compound; symmetry; case; theory; result; lab value
tetragonal Cs₄OI₂; I4/mmm; -; HSE06 hybrid DFT; computed least direct gap 2.02 eV; -
monoclinic C₄H₁₂ORe; C2/c; -; HSE06 hybrid DFT; computed least direct gap 3.39 eV; -
orthorhombic K₃WN₃; Cmcm; -; HSE06 hybrid DFT; "computed least direct gap 2.58 eV; computed band gap with spin-orbit coupling 2.47 eV; computed least direct gap with spin-orbit coupling 2.55 eV"; -
orthorhombic CdInSbTe; Pmn2₁; -; HSE06 hybrid DFT; "computed least direct gap 0.86 eV; computed band gap with spin-orbit coupling 0.64 eV"; -
rhombohedral K₂Ta₄O₁₁; R3̄c; -; r²SCANh; "computed least direct gap 4.87 eV; computed band gap with spin-orbit coupling 4.58 eV; density 7.76 g/cm³; energy above competing phases -17 meV/atom"; -
Ca2Os2O7; Fd-3m; -; HSE06 hybrid DFT; computed least direct gap 1.73 eV; Ca2Os2O7 (weberite, orthorhombic, Imma): band gap 0.24 eV (20 K, optical reflectance)
Na6Cu9(PO4)8; P-1; -; HSE06 hybrid DFT; computed least direct gap 3.75 eV; -
Ni3ScF15; C2; no spin; r2SCAN meta-GGA; computed least direct gap 0.09 eV; -
trigonal RbLiReCl₆; P3̄1c; -; HSE06 hybrid DFT; computed least direct gap 3.12 eV; -
Tl2MnZr2Se6; C2/m; -; HSE06 hybrid DFT; "computed least direct gap 1.36 eV; computed band gap with spin-orbit coupling 1.21 eV"; -
monoclinic Na₈Cu₅O₁₀; Cm; -; HSE06 hybrid DFT; computed least direct gap 1.84 eV; -
orthorhombic GdSeI; Pmmn; -; HSE06 hybrid DFT; "computed least direct gap 3.11 eV; computed band gap with spin-orbit coupling 2.89 eV"; -
trigonal SrZn₂As₂; P3̄m1; -; HSE06 hybrid DFT; computed least direct gap 1.15 eV; -
rhombohedral zinc nitrate; R3̄; -; HSE06 hybrid DFT; "computed least direct gap 5.47 eV; computed band gap with spin-orbit coupling 5.34 eV"; -
orthorhombic LaInGa₂O₆; Pnma; -; r2SCAN meta-GGA; computed least direct gap 3.36 eV; -
trigonal BaCoV₂O₈; P3̄; -; HSE06 hybrid DFT; computed least direct gap 2.78 eV; -